Computed values

Cr2(PO4)(P2O7) (C2/c) (at 600 K) was studied in r2SCAN+U, where its frequency at 50% cumulative lattice thermal conductivity equals 65 cm-1 and its frequency at 90% cumulative lattice thermal conductivity equals 214 cm-1.
Within r2SCAN+rVV10, Rb2Zn2Te3 (C2/m) is found to have a V/N of 35.3 A^3/atom.
Within a learned potential, on a structure that the potential relaxed and DFT didn't, Ta16AsS3 (P4mm) is found to have a V_MLIP (MLIP-relaxed geometry, not DFT-relaxed) of 17.39 A^3/atom, a MLFF formation energy E_form of the MLFF-optimised structure without DFT re-optimisation of -0.373 eV per atom and an energy relative to competing phases from a machine-learning potential, on a geometry optimized with the potential but not with DFT of 62 meV per atom.
Cu2ZnGeTe3S (Cm) was studied in r2SCAN+rVV10, where its S-3p N(E_F) per eV per S atom equals 0.009.
Within DFT (r2SCAN), Rb7Au5O2(100) (Immm) (outermost layer Rb7Au5O2, subsurface Rb7Au5O2, from the bulk band edges) is found to have an E_vac − E_VBM of 3.11 eV.
Within r2SCAN+rVV10, Cs2BaHgBr6 (P21/c) is found to have a mean Bader atomic volume of cesium of 40.3 Å3, a mean Bader atomic volume of barium of 27.6 Å3, a mean Bader atomic volume of mercury of 20.9 Å3 and a mean Bader atomic volume of bromine of 42.4 Å3.
Within DFT (r2SCAN), EuTi2Sb2O (P4/mmm) is found to have a work of adhesion W_ad on Al(001) (r2SCAN) of 0.64 J/m², a r2SCAN interface energy with Al(001) of 0.92 J/m² and a W_ad/W_coh with Al(001) (r2SCAN) of 0.30.
MgV2O4 (I41/amd) was studied in DFT (r2SCAN), where its V/N equals 10.5 A^3/atom. Experimentally, MgV2O4 (Fd-3m) has a volume of 10.66 Å³/atom (diffraction).
R-3m NaLuS2(10-14) on F-43m ThNiSn(110) was studied in r2SCAN+rVV10 with HSE06 band edges, where its E_v(film) - E_v(substrate) equals -2.29 eV and its E_c(film) - E_c(substrate) equals 0.72 eV.
LiIn2PaS6 (R3) was studied in DFT (r2SCAN), where its formation energy relative to the convex hull equals 80 meV per atom, its cohesive energy equals 4.24 eV per atom, its ρ equals 4.84 g/cm3 and its ΔH_f (incl. SOC) equals -1.194 eV per atom.
Within hybrid DFT (HSE06), Na2ZnS2 (Ibam) is found to have a theoretical bandgap of 3.59 eV.
Co2Ru4Ge2Si (Amm2) was studied in PBEsol+DMFT, where its largest screened d-shell local moment in the paramagnetic phase equals 1.134 μB, its instantaneous d-shell moment (maximum over sites) equals 1.723 μB and its quasiparticle mass renormalization equals 2.167.